Calculations on C$_{26}$H$_{24}$MnN$_6$O$_2$S$_2$ in P$\bar{1}$ with r2SCAN+rVV10 yield a per-atom electron population of the occupied N(2p) states of 3.5, a mean energy of the filled nitrogen 2p states measured from the valence band edge of -5.42 eV, a per-atom electron population of the occupied H(1s) states of 0.7, a mean energy of the filled hydrogen 1s states measured from the valence band edge of -6.98 eV, a per-atom electron population of the occupied Mn(3d) states of 5.2 and a mean energy of the filled manganese 3d states measured from the valence band edge of -2.25 eV.
With r2SCAN, we obtain for CuSi in Immm an interband ε$_2$ averaged over 800–2500 nm of 31.
Calculations on Ba2Sr2Zn3 in R-3m with r2SCAN yield a net spin moment of 0.0 μB per atom.
Calculations on NbPt in Pmma with TM yield a mean atomic volume of 16 Å³ per atom.
Calculations on alpha-germanium telluride with r2SCAN yield a mean atomic volume of 28 Å³ per atom. When GeTe (Fm-3m) is measured, the volume is 27.27 Å³/atom (diffraction).
Calculations on electrons in the conduction band of TlBr$_2$ in Pnna with HSE06 with spin–orbit coupling yield a 300 K Seebeck coefficient when doped to 1e+18 carriers per cubic centimeter of -426 uV/K, a 300 K Seebeck coefficient when doped to 1e+19 carriers per cubic centimeter of -234 uV/K, a 300 K Seebeck coefficient when doped to 1e+20 carriers per cubic centimeter of -90 uV/K and a 300 K Seebeck coefficient when doped to 1e+21 carriers per cubic centimeter of -50 uV/K.
With r2SCAN+rVV10, we obtain for C$_{10}$H$_{10}$CaO$_8$S$_2$ in P$\bar{1}$ an elastic modulus c$_{24}$ of 1.8 GPa, an elastic modulus c$_{25}$ of 2.4 GPa, an elastic modulus c$_{26}$ of -2.1 GPa, an elastic modulus c$_{34}$ of 11.8 GPa, an elastic modulus c$_{35}$ of 0.3 GPa and an elastic modulus c$_{36}$ of -4.2 GPa.
Calculations on Ge$_7$Si in Cm with LDA yield a heat of formation of 0.0 eV per atom.
With HSE06 with spin–orbit coupling, we obtain for electrons in the conduction band of PtZrGe in Pnma a 900 K Seebeck coefficient when doped to 1e+18 carriers per cubic centimeter of -24 uV/K, a 900 K Seebeck coefficient when doped to 1e+19 carriers per cubic centimeter of -25 uV/K, a 900 K Seebeck coefficient when doped to 1e+20 carriers per cubic centimeter of -37 uV/K and a 900 K Seebeck coefficient when doped to 1e+21 carriers per cubic centimeter of -62 uV/K.
Calculations on C$_{11}$H$_{15}$N$_5$O$_6$ in P2$_1$ with r2SCAN+rVV10 shifted to the HSE06 gap yield a calculated absorption onset energy minus bandgap of 0.00 eV, an optical absorption edge at 10 μm⁻¹ (direct transitions only) of 2.86 eV, a direct optical absorption coefficient α at λ = 589 nm of 0.00 per μm and a theoretical maximum power conversion efficiency of a 0.5 μm thick solar cell from direct absorption of 5.3 %.
Calculations on MgZnSe2 in P3m1 with RPA@r2SCAN yield a heat of formation of -1.2 eV per atom.
With r2SCAN, we obtain for Pb$_5$Ba$_3$ in Cmcm a nearest-neighbour Pb–Pb distance of 3.17 Å and a distance between the nearest barium and lead atoms of 3.54 Å.
With LDA, we obtain for CuLuSSe in C2/m (remark: doubtful: it includes the strain energy of another functional's geometry) a heat of formation of -1.3 eV per atom.
With r2SCAN, we obtain for W$_7$Ta in P4/mmm a nearest-neighbour W–W distance of 2.75 Å and a distance between the nearest tantalum and tungsten atoms of 2.77 Å.
With r2SCAN, we obtain for PrP$_3$O$_9$·3H$_2$O in P$\bar{6}$ a conduction-band Fröhlich electron–phonon coupling constant of 2.77, a binding energy of the electron polaron of 173 meV, an electron-polaron mass m$_{pol}$ of 0.93 m₀ and a mean energy of the longitudinal polar phonons of 60 meV.
Calculations on BeMgPH in P3m1 with PBEsol yield a lowest zone-center optical phonon frequency (negative if imaginary) of 175.0 cm⁻¹.